compound & symmetry & case & theory & result & experimental value \\
\hline
tetragonal PuB (plutonium monoboride) & No. 139 & - & PBE & formation energy 0.46 eV/atom & - \\
orthorhombic SrKP & No. 62 & - & r²SCAN & dimensionless Fröhlich parameter α (electrons) 1.14; Fröhlich polaron binding energy for electrons 32.5 meV; Fröhlich hole–LO-phonon coupling constant α 2.81; binding energy of the large hole polaron 82.4 meV; ⟨ħω_LO⟩ 28 meV; high-frequency relative permittivity used in polaron modelling 5.33 & - \\
tetragonal ordered Mg0.5Zn0.5O & No. 115 & - & LDA & length of lattice vector a 3.216 Å; c lattice constant 4.428 Å; crystallographic density Dx 4.411 g/cm^3; mean nearest-neighbour distance 1.950 Å; shortest O–X distance (X in the first shell) 1.947 Å; first-shell O bond distance (max.) 1.958 Å & - \\
rhombohedral Al3GaIn3As7 & No. 160 & - & MACE-MPA-0 (machine-learned potential) & cell volume per atom 26.0 Å3/atom & - \\
orthorhombic Sb2S3 (antimony trisulfide) & No. 33 & - & r²SCAN+rVV10 & crystallographic density Dx 4.12 g/cm^3; signed distance to the hull of all other phases (positive above) 41 meV per atom; atomisation energy per atom 3.24 eV/atom & Sb2S3 (Pnma): cohesive energy 3.12 eV per atom (heats of formation); Sb2S3 (stibnite, Pnma): density 4.63 g/cm³ (calculated from X-ray cell) \\
tetragonal Rh2Nb3Li19Te5 & No. 99 & - & r²SCAN & formation energy -0.66 eV/atom & - \\
rhombohedral Co2Fe2Si & No. 166 & - & r²SCAN & max. atomic moment 2.77 Bohr magnetons; magnetisation μ0M 1.75 T; unsigned degree of spin polarisation at EF 27 %; energy gain of the FM state over the most stable alternative spin configuration 155 meV per magnetic atom & - \\
rhombohedral NaHF2 (sodium bifluoride) & No. 166 & - & GW (G0W0@PBEsol) & computed lowest direct bandgap 11.59 eV & - \\
tetragonal RhNb9 & No. 83 & - & PBE & cell volume per atom 17.7 Å3/atom & - \\
MgTiN2 & P2/c & - & PBE & magnetization M 0.00 μB/atom & - \\
alpha-silver gallium oxide & No. 166 & - & PBEsol & formation energy -1.33 eV/atom & - \\
PdPt3As8 & R-3 & - & r²SCAN & crystallographic density Dx 9.857 g/cm^3; mean nearest-neighbour distance 2.448 Å; length of lattice vector a 8.509 Å; c lattice constant 10.41 Å; mean interatomic distance between platinum and its 6 nearest neighbouring atoms 2.510 Å; mean interatomic distance between palladium and its 6 nearest neighbouring atoms 2.514 Å & - \\
tetragonal Cu4Ba2O5Br2 & No. 87 & - & r²SCAN+rVV10 & crystallographic density Dx 5.11 g/cm^3; signed distance to the hull of all other phases (positive above) 27 meV per atom; atomisation energy per atom 4.46 eV/atom & - \\
cubic SrF2 & Fm-3m & at 6 GPa & GW (G0W0@PBE) & computed lowest direct bandgap 10.70 eV & - \\
NbTiMo2 & Fm-3m & - & PBE & mean density of states in a window of roughly ±0.2 eV centred on EF 1.124 states/eV per atom; ⟨vF⟩ 5.024 10⁵ m/s & - \\
monoclinic Be2K2TeS4 & No. 12 & - & r²SCAN, of the electrons alone, at long wavelengths & optical refractive index 2.274; optical anisotropy Δn 0.826 & - \\
trigonal Al2Sr3Si4 & No. 164 & - & PBEsol & logarithmically averaged phonon energy ħω_log 15.3 meV; clean-limit London penetration depth 68 nm; coherence length ξ of the defect-free superconductor 153 nm; relative width of the superconducting gap distribution on the Fermi surface 93 %; λ⟨ω²⟩ 266 meV² & - \\
ScNiSn & F-43m & - & r²SCAN & cell volume per atom 19.2 Å3/atom & ScNiSn (Pnma): volume 18.03 Å³/atom (diffraction) \\
ZnO & F-43m & -1.2% uniaxial strain along [110] & PBE & orientationally averaged effective hole mass (harmonic average) 0.344 m0; energy relative to the unstrained structure 0.652 meV per atom; uniaxial tensile stress (negative in compression) -1.341 GPa & unstrained ZnO (wurtzite, P63mc): hole mass 0.59 m_e \\
cubic ordered CuI0.75Cl0.25 & No. 215 & - & PBE & orientationally averaged effective hole mass (harmonic average) 0.493 m0; mixing energy relative to CuI and CuCl in the F-43m structure 19.07 meV per atom & - \\
trigonal Be2MgP2 & No. 164 & - & HSE06 & computed Eg^dir 3.50 eV & - \\
monoclinic Nb3ZnLiO9 & No. 9 & - & r²SCAN & formation energy -2.67 eV/atom & - \\
cubic Li4GeO4 (lithium orthogermanate) & No. 215 & - & r²SCANh & computed Eg^dir 5.97 eV; crystallographic density Dx 3.39 g/cm^3; signed distance to the hull of all other phases (positive above) 136 meV per atom & - \\
Li2Be11H24 & Cc & - & r²SCAN & magnetization M 0.00 μB/atom & - \\
hexagonal AgYO2 & No. 194 & - & PBEsol & lowest zone-center optical phonon frequency (negative if imaginary) 30.16 cm-1; average κL at 300 K 13.52 W/m-K; κph(300 K) perpendicular to the c axis 11.67 W/m-K; κL,c(300 K) 17.20 W/m-K; mean κ_lat of the monoisotopic crystal at T = 300 K 13.61 W/m-K & - \\
monoclinic Ca5Si2N6 & No. 12 & - & DD-r²SCANH & DD-r²SCANH direct–fundamental gap difference Eg,dir − Eg 0.34 eV & - \\
trigonal SnSbBr & No. 156 & - & r²SCAN+rVV10 & magnetization M 0.00 μB/atom & - \\
trigonal Ga2InSc3N6 & No. 156 & substitutional O impurity at the N site (site 5 of 6), 1 out of 24 & MACE-MPA-0 (machine-learned potential) & energy of substitution -2.84 eV & - \\
KSnSb & P63mc & - & r²SCAN & magnetization M 0.00 μB/atom & - \\
tetragonal Ni2ZrSi2 & No. 139 & - & PBEsol & cell volume per atom 13.4 Å3/atom & volume 13.61 Å³/atom (diffraction) \\
Ca3BiBr3 & Pm-3m & - & r²SCAN+rVV10, averaged at 300 K & direction-averaged hole mass 0.47 m0 & - \\
La2Bi4O6Te3 & C2/m & - & r²SCAN+rVV10 & crystallographic density Dx 8.52 g/cm^3; signed distance to the hull of all other phases (positive above) 28 meV per atom; atomisation energy per atom 4.67 eV/atom & - \\